revPBE+D3 predicts that BaHo2CuO5 [Pnma] (remark: 4f levels left out) has a calculated minimum direct band gap of 0.88 eV.
HSE06 predicts that Mg₄P₂O [I4/mmm, tetragonal] has a calculated minimum direct band gap of 2.60 eV and a bandgap calculated with spin–orbit coupling (SOC) of 2.24 eV.
HSE06 gives RuOBr₂ [Immm, orthorhombic] a calculated minimum direct band gap of 1.85 eV.
HSE06 predicts that orthorhombic chromium vanadate [Cmcm, orthorhombic] has a calculated minimum direct band gap of 4.02 eV.
r2SCAN+rVV10 predicts that Sr₃MgI₆Br₂ [C2/m, monoclinic] has a calculated minimum direct band gap of 3.64 eV and a bandgap calculated with spin–orbit coupling (SOC) of 3.42 eV.
HSE06 predicts that CrTeBr [I4₁md, tetragonal] has a calculated minimum direct band gap of 1.77 eV.
LAK predicts that Ca₁₀Ge₁₆B₆O₅₁ [Pba2, orthorhombic] (on the r2SCAN structure) has a calculated minimum direct band gap of 3.99 eV.
HSE06 predicts that rock-salt ScN [Fm-3m] has a calculated minimum direct band gap of 2.01 eV and a bandgap calculated with spin–orbit coupling (SOC) of 0.91 eV. As measured, it has a smallest direct gap of 2.1 eV (rock-salt) and a band gap of 0.9 eV.
HSE06 gives potassium tetrafluoroaluminate (KAlF₄) [P4/mmm, tetragonal] a calculated minimum direct band gap of 9.74 eV and a bandgap calculated with spin–orbit coupling (SOC) of 9.28 eV.
HSE06 gives K₂BaUTe₄ [P2/m, monoclinic] a calculated minimum direct band gap of 1.89 eV.
HSE06 gives Cs₂Li₂SiS₄ [P1̄, triclinic] a calculated minimum direct band gap of 4.38 eV and a bandgap calculated with spin–orbit coupling (SOC) of 4.30 eV.
HSE06 predicts that PbVBr₄ [C2/m, monoclinic] has a calculated minimum direct band gap of 3.00 eV and a bandgap calculated with spin–orbit coupling (SOC) of 2.57 eV.
HSE06 predicts that lanthanum stannate pyrochlore has a calculated minimum direct band gap of 4.40 eV. Experiment gives it an optical gap of 3.93 eV (cubic, hydrothermal powder, 13 nm crystallites, from absorption edge, UV-vis diffuse reflectance).
HSE06 predicts that CoCrO4 [Cmcm] has a calculated minimum direct band gap of 2.61 eV.
HSE06 gives CsNa₃TiO₄ [P1̄, triclinic] a calculated minimum direct band gap of 5.25 eV and a bandgap calculated with spin–orbit coupling (SOC) of 5.13 eV.
HSE06 predicts that Cs₃EuF₆ [R3̄m, rhombohedral] has a calculated minimum direct band gap of 5.22 eV.
HSE06 predicts that YMgScS₄ [Imma, orthorhombic] has a calculated minimum direct band gap of 2.68 eV and a bandgap calculated with spin–orbit coupling (SOC) of 2.66 eV.
HSE06 gives Cu2In2SeS3 [C2] a calculated minimum direct band gap of 1.18 eV, a ρ of 4.94 g/cc and a decomposition energy (negative if stable) of 4 meV per atom. Experimentally, CuInS1.5Se0.5 (alloy, I-42d) has a band gap of 1.3 eV (film, spray pyrolysis).
GW (G0W0 from r2SCAN) gives Ag₅(PO₄)Se [P4/nmm, tetragonal] a calculated minimum direct band gap of 1.83 eV, a Z(VBM) of 0.76, a quasiparticle weight at the conduction band minimum of 0.79, a bandgap calculated with spin–orbit coupling (SOC) of 1.52 eV and a calculated SOC-corrected minimum direct gap of 1.79 eV.
r2SCAN+U gives Na₂CdMoF₈ [C2/m, monoclinic] a calculated minimum direct band gap of 2.12 eV.
r2SCAN+rVV10 predicts that tetragonal thallium monosulfide [I4/mcm, tetragonal] has a calculated minimum direct band gap of 1.18 eV and a bandgap calculated with spin–orbit coupling (SOC) of 0.58 eV. When TlS (I4/mcm) is measured, the band gap is 0.9 eV. When TlS (TlS II, α-NaFeO2 type, R-3m) is measured, the optical gap is 1.0 eV (298 K, metastable high-pressure phase, measured at ambient pressure; approximate, ±0.1 eV, optical absorption).
HSE06 predicts that Rb2Ti(BO3)2 [R-3m] has a calculated minimum direct band gap of 3.59 eV and a bandgap calculated with spin–orbit coupling (SOC) of 3.59 eV.
r2SCAN+rVV10 predicts that CuAu-I ordered InGaAs2 [P-4m2] has a calculated minimum direct band gap of 0.35 eV. Experimentally, Ga0.5In0.5As (alloy, F-43m) has a band gap of 0.72 eV (polycrystal, 300 K, direct, n = 5e16 to 2.5e18 cm-3, photoconductivity).
HSE06 gives Rb₂AsCl₃F₂ [P1̄, triclinic] a calculated minimum direct band gap of 4.51 eV and a bandgap calculated with spin–orbit coupling (SOC) of 4.27 eV.
r2SCAN+U+rVV10 predicts that RbKV₂Cl₈ [R3̄, rhombohedral] has a calculated minimum direct band gap of 2.29 eV.
HSE06 predicts that C₆H₃Br₃N₂ [Pca2₁, orthorhombic] has a calculated minimum direct band gap of 4.71 eV and a bandgap calculated with spin–orbit coupling (SOC) of 4.68 eV.
HSE06 gives CaNb₂O₄ [Pbcm, orthorhombic] a calculated minimum direct band gap of 2.35 eV and a bandgap calculated with spin–orbit coupling (SOC) of 2.14 eV.
HSE06 gives tin(II) phosphate (Sn₃(PO₄)₂) [C2/c, monoclinic] a calculated minimum direct band gap of 3.84 eV, a bandgap calculated with spin–orbit coupling (SOC) of 3.37 eV and a calculated SOC-corrected minimum direct gap of 3.82 eV.
GW (G0W0 from r2SCAN) gives Ag₃ZrF₇ [Cm, monoclinic] a calculated minimum direct band gap of 4.48 eV, a Z(VBM) of 0.76, a quasiparticle weight at the conduction band minimum of 0.83, a bandgap calculated with spin–orbit coupling (SOC) of 4.38 eV and a calculated SOC-corrected minimum direct gap of 4.41 eV.
r2SCAN gives PbTa₄O₁₁ [R32, rhombohedral] a calculated minimum direct band gap of 3.74 eV and a bandgap calculated with spin–orbit coupling (SOC) of 3.63 eV. Experimentally, PbTa4O11 (R3) has a band gap of 3.8 eV (powder).
HSE06 gives (NH₃OH)₂SiF₆·2H₂O [C2/c, monoclinic] a calculated minimum direct band gap of 8.56 eV and a bandgap calculated with spin–orbit coupling (SOC) of 8.56 eV.
HSE06 predicts that mercury(II) orthoborate (Hg₃(BO₃)₂) [R3̄c, rhombohedral] has a calculated minimum direct band gap of 4.04 eV, a bandgap calculated with spin–orbit coupling (SOC) of 3.92 eV and a calculated SOC-corrected minimum direct gap of 4.04 eV.